DFT results

## Nd2O2S [P-3m1, trigonal]
HSE06 results
remark: 4f levels left out
computed band gap: 3.9 eV
expt.: optical gap 4.28 eV (at an unstated temperature)

## vacancy-ordered double perovskite Cs2TeCl6
GW (G₀W₀@PBEsol) results
computed band gap: 4.2 eV
expt.: optical gap 3.15 eV (powder, 300 K, UV-vis absorption)

## SnHgAg2Te4 [I-4, tetragonal]
HSE06 results
computed band gap: 0.5 eV

## galena (PbS), -1.2% uniaxial strain along [001]
GW (G₀W₀@PBE) results
computed band gap: 0.5 eV
expt.: unstrained PbS (Fm-3m): band gap 0.41 eV (bulk)